First-principles data

Within PET-MAD-S 1.6 (machine-learned potential), AlRh<sub>2</sub>Ti [#123] (remark: doubtful: it relaxed to a cell whose proportions differ from the given one's by over 8%) is found to have a lowest optical-branch frequency at the BZ center (negative for an imaginary mode) of 104.9 cm^-1.
In2AlBAs4 [Amm2] was studied in PET-OMAD-S (machine-learned potential), where its lowest optical-branch frequency at the BZ center (negative for an imaginary mode) equals 42.17 cm^-1.
Within r²SCAN, Mn2FeSi [F-43m] (remark: not the ground state; doubtful: the run may have ended in a false, metastable or unconverged electronic or spin state) is found to have a lowest optical-branch frequency at the BZ center (negative for an imaginary mode) of 194.8 cm^-1.
Within PBEsol, HgMgP<sub>4</sub>Sn<sub>2</sub> [#82] (uniaxial ε_[001] = +1.6%, ε<sub>⊥</sub> = 0) is found to have a lowest optical-branch frequency at the BZ center (negative for an imaginary mode) of 51.48 cm^-1.
Al<sub>2</sub>MoPt<sub>3</sub> [#123] was studied in SevenNet-l3i5 (machine-learned potential), where its lowest optical-branch frequency at the BZ center (negative for an imaginary mode) equals 38.27 cm^-1.
HgSe<sub>4</sub>SiTl<sub>2</sub> [#121] (-1.5% (100) biaxial strain) was studied in HSE06, where its lowest optical-branch frequency at the BZ center (negative for an imaginary mode) equals 12.71 cm^-1.
CdMgSe<sub>5</sub>Zn<sub>3</sub> [#160] was studied in r²SCAN, where its lowest optical-branch frequency at the BZ center (negative for an imaginary mode) equals 28.32 cm^-1, its κ<sub>lat</sub> ⊥ c at 300 K equals 7.846 W m⁻¹ K⁻¹ and its average κ<sub>L</sub> at 300 K (isotopically pure) equals 6.794 W m⁻¹ K⁻¹.
Within MACE-MPA-0 (machine-learned potential), GeK<sub>2</sub>MgS<sub>4</sub> [#121] is found to have a lowest optical-branch frequency at the BZ center (negative for an imaginary mode) of 67.17 cm^-1.
Within r²SCAN, Hf2GeN [P63/mmc] is found to have a lowest optical-branch frequency at the BZ center (negative for an imaginary mode) of 64.41 cm^-1.
Within r²SCAN, MgTi<sub>2</sub> [#139] is found to have a lowest optical-branch frequency at the BZ center (negative for an imaginary mode) of 153.4 cm^-1.
CuGaSeTe [#24] (+0.8% (100) biaxial strain) was studied in PBEsol, where its lowest optical-branch frequency at the BZ center (negative for an imaginary mode) equals 57.42 cm^-1.
GaGeLa<sub>2</sub>Sn<sub>2</sub> [#187] was studied in PBEsol, where its lowest optical-branch frequency at the BZ center (negative for an imaginary mode) equals -58.31 cm^-1.
Within PBEsol, Zn4NiAu [P4/mmm] (on the lattice of Pt4NiAu) is found to have a lowest optical-branch frequency at the BZ center (negative for an imaginary mode) of 30.42 cm^-1.
LiZnSO4F [C2/c] was studied in PBEsol, where its lowest optical-branch frequency at the BZ center (negative for an imaginary mode) equals -103.3 cm^-1, its direction-averaged optical dielectric constant equals 2.733 and its direction-averaged n(0) equals 1.653.
Within PET-OMAD-S (machine-learned potential), HfO<sub>8</sub>Si<sub>2</sub>Sn [#10] is found to have a lowest optical-branch frequency at the BZ center (negative for an imaginary mode) of 111.2 cm^-1.
CrW<sub>5</sub> [#123] was studied in PET-OMat-S (machine-learned potential), where its lowest optical-branch frequency at the BZ center (negative for an imaginary mode) equals 85.26 cm^-1.
Cd<sub>3</sub>S<sub>2</sub>Te<sub>2</sub>Zn [#25] was studied in r²SCAN, where its lowest optical-branch frequency at the BZ center (negative for an imaginary mode) equals 31.15 cm^-1.
Within r2SCAN+D4, cristobalite-type NOP [#24] (+0.8% axial strain in the [100] direction) is found to have a lowest optical-branch frequency at the BZ center (negative for an imaginary mode) of 232.9 cm^-1, a direction-averaged optical dielectric constant of 3.058 and a direction-averaged n(0) of 1.749.
ordered Ge<sub>0.625</sub>Si<sub>0.375</sub> [#160] (-1.2% axial strain in the [11-20] direction) was studied in PET-OMAD-S (machine-learned potential), where its lowest optical-branch frequency at the BZ center (negative for an imaginary mode) equals 53.20 cm^-1.
Mo<sub>2</sub>NbSi<sub>8</sub>W [#47] was studied in PBEsol, where its lowest optical-branch frequency at the BZ center (negative for an imaginary mode) equals 156.7 cm^-1, its EPC constant λ equals 0.207 and its electron mean free path λ (300 K) equals 11.26 nm.
Cl<sub>6</sub>Cu<sub>2</sub>Ra [#71] (at the lattice parameters of RaAg<sub>2</sub>Cl<sub>6</sub>) was studied in PBEsol, where its lowest optical-branch frequency at the BZ center (negative for an imaginary mode) equals -73.26 cm^-1.
IrRu<sub>7</sub> [#42] was studied in MACE-MPA-0 (machine-learned potential), where its lowest optical-branch frequency at the BZ center (negative for an imaginary mode) equals 119.3 cm^-1.
In the lab, As2BaCd2 (P-3m1) at ambient pressure shows a thermal conductivity of 2.83 W/(m K) (polycrystal, 295 K, laser flash). Within r²SCAN, CaAl2Si2-type As<sub>2</sub>BaCd<sub>2</sub> [#164] (at 1 GPa) is found to have a lowest optical-branch frequency at the BZ center (negative for an imaginary mode) of 58.27 cm^-1, a directionally averaged lattice thermal conductivity κ<sub>L</sub> at 300 K of 4.032 W m⁻¹ K⁻¹, a κ<sub>lat</sub> ⊥ c at 300 K of 4.383 W m⁻¹ K⁻¹, a c-axis κ<sub>lat</sub> at 300 K of 3.331 W m⁻¹ K⁻¹ and an average κ<sub>L</sub> at 300 K (isotopically pure) of 4.075 W m⁻¹ K⁻¹.
Within r²SCAN, Mn<sub>3</sub>Pb [#194] (remark: doubtful) is found to have a lowest optical-branch frequency at the BZ center (negative for an imaginary mode) of 68.04 cm^-1.